DFT results

Ba2In2O5 [Ima2] was studied in r2SCAN+rVV10, averaged at 300 K, where its average hole effective mass equals 0.73 m_0.

Within DFT-r2SCAN, PtSe2Sr [C2/m, No. 12] is found to have an E_form of -1.2 eV/atom.

CuPd2Ta [Pmmn, No. 59] was studied in DFT-r2SCAN, where its N(EF) with SOC equals 0.46 per eV per atom.

BaYSe2F [P4/mmm] was studied in r2SCAN+rVV10, where its phonon contribution to the Helmholtz free energy (T = 50 K) equals 25 meV per atom, its phonon contribution to the Helmholtz free energy (T = 100 K) equals 18 meV per atom, its phonon contribution to the Helmholtz free energy (T = 200 K) equals -9 meV per atom, its phonon contribution to the Helmholtz free energy (T = 298 K) equals -47 meV per atom, its phonon contribution to the Helmholtz free energy (T = 600 K) equals -206 meV per atom and its phonon contribution to the Helmholtz free energy (T = 1000 K) equals -477 meV per atom.

MgO6TeZr [P-31c, No. 163] (for T = 600 K) was studied in DFT-r2SCAN, where its frequency at which the normalised accumulated lattice thermal conductivity for 100 nm crystallites reaches 50% equals 97 1/cm and its frequency at which the normalised accumulated lattice thermal conductivity for 100 nm crystallites reaches 90% equals 352 1/cm.

SiTi2 [I4/mcm, No. 140] was studied in DFT-r2SCAN, where its superconducting Tc for a Coulomb pseudopotential of 0.10 equals 0.00 K and its superconducting Tc for a Coulomb pseudopotential of 0.16 equals 0.00 K.

Within DFT-r2SCAN, PtHfIrO6 [Pmn21] (remark: the magnetic order is undecided) is found to have a largest atomic magnetic moment of 0.41 μB, a magnetization of 0.11 T and an energy by which FM order is favored over the best competing order of 0.0 meV per magnetic atom.

Within r2SCAN+rVV10, C2H7NO3S [P21/c, No. 14] is found to have a shear elastic modulus of 10.2 GPa, a Young modulus of 26.6 GPa, a ν of 0.31, a calculated density of 1.82 g/cc, a bulk modulus of 20.4 GPa and a universal elastic anisotropy (AU) of 2.2.

S vacancy in TlGeS2 [Pnma] (site 4c at 0.01 0.25 0.92, in the growth that favours it most) was studied in r2SCAN+rVV10 with HSE06 band edges (remark: further charges may be stable; From another starting structure this defect rearranged the whole cell, so a lower form exists, its energies are upper limits, and its levels may be wrong), where its ΔHf (EF = E_VBM + Eg/2) equals 0.53 eV.

Within DFT-r2SCAN, CuF6Nb [Fm-3m, No. 225] is found to have a calculated direct gap Eg^dir of 0.70 eV.

Within r2SCAN with HSE06 band edges, a film of YIn on boron arsenide (001) (remark: this method failed its lab check) is found to have a ΦBn of 1.30 eV and a ΦBp of 0.46 eV.

ordered CsPbBr0.5Cl2.5 [Amm2, No. 38] was studied in r2SCAN+rVV10, where its E_hull equals 18 meV per atom, its cohesive energy per atom equals 3.34 eV/atom, its calculated density equals 4.37 g/cc and its SOC-corrected formation energy equals -1.701 eV/atom.

The (11-20) face of IrPdRu [P3m1, No. 156] (6.8 Å thick) was studied in DFT-r2SCAN, where its average distance from each atom to its closest neighbor equals 2.599 angstrom, its height difference between the highest and lowest nuclei in the film equals 5.527 angstrom and its shortest interatomic distance equals 2.528 angstrom.

A random substitutional alloy of SixTc1−xC (x = 0.733) [F-43m, No. 216] was studied in DFT-r2SCAN, where its E_mix equals 200.8 meV per atom, its interaction parameter Ω equals 2.054 eV per shared site, its net spin magnetic moment per atom equals 0.06 μB per atom, its calculated density equals 4.46 g/cc and its (V − V_Vegard)/V_Vegard equals 1.1 %.

IrNi4 [I4/m, No. 87] was studied in DFT-PBEsol, where its lowest Γ-point phonon frequency excluding acoustic modes (imaginary reported as negative) equals 166.2 1/cm.

Within DFT-HSE06, Y(SH)2Cl [P21/m] is found to have a calculated band-gap energy of 3.3 eV.

Within DFT-r2SCAN, TiP-type AsZr is found to have a basal-plane ρe-ph at 300 K of 32.09 uOhm cm, a phonon-induced electrical resistivity in the c direction at 300 K of 53.24 uOhm cm, a λ of 0.250 and an electronic mean free path ℓ at 300 K of 7.659 nm. Experiment gives AsZr (P63/mmc) a resistivity of 393 μΩ cm (powder, 300 K, four-lead).

IrRu [P-3m1, No. 164] was studied in BLYP, where its D(E) averaged from about 0.2 eV below to about 0.2 eV above EF equals 1.120 states/eV per atom.

The 2p core orbital of scandium in 2H-CuO2Sc (reference: scandium, in space group 194) was studied in DFT-r2SCAN, where its binding energy below the valence band edge equals 399.74 eV, its XPS binding energy shift equals 1.44 eV, its core-level shift excluding final-state screening equals -0.73 eV and its screening contribution to the core-level shift equals 2.17 eV.

Within r2SCAN with HSE06 band edges, the O_i defect in Ba2O5Y2 [C2/m, No. 12] (remark: further charges may be stable) is found to have a transition level ε(0/−1) measured from the VBM of 1.70 eV, a transition level ε(0/−1) measured down from the CBM of 2.65 eV, a transition level ε(−1/−2) measured from the VBM of 2.00 eV and a transition level ε(−1/−2) measured down from the CBM of 2.35 eV.

Within r2SCAN+rVV10 with HSE06 band edges, the F_Te defect in CaCuSe2TeY [Cmcm, No. 63] (optimal growth conditions for forming the defect) (remark: further charges may be stable) is found to have a defect formation energy of the +1 charge state for EF at the valence band edge of 1.78 eV and a defect formation energy of the -1 charge state for EF at the valence band edge of 3.61 eV.

Sr2Bi2O2S3 [C2/m] was studied in HSE06+SOC, where its undoped conductivity σ divided by scattering time τ at 900 K equals 0.00038 ×10¹⁸ per Ω m s.

Within DFT-r2SCAN, the (011) surface of SrYCuSe2S [Cmcm] (ending in Cu over Se) is found to have a Δz of surface Cu (positive away from the slab center) of -0.36 angstrom.

Si2W5 [P4/mmm, No. 123] was studied in DFT-r2SCAN, where its total magnetic moment per atom equals 0.0 μB per atom.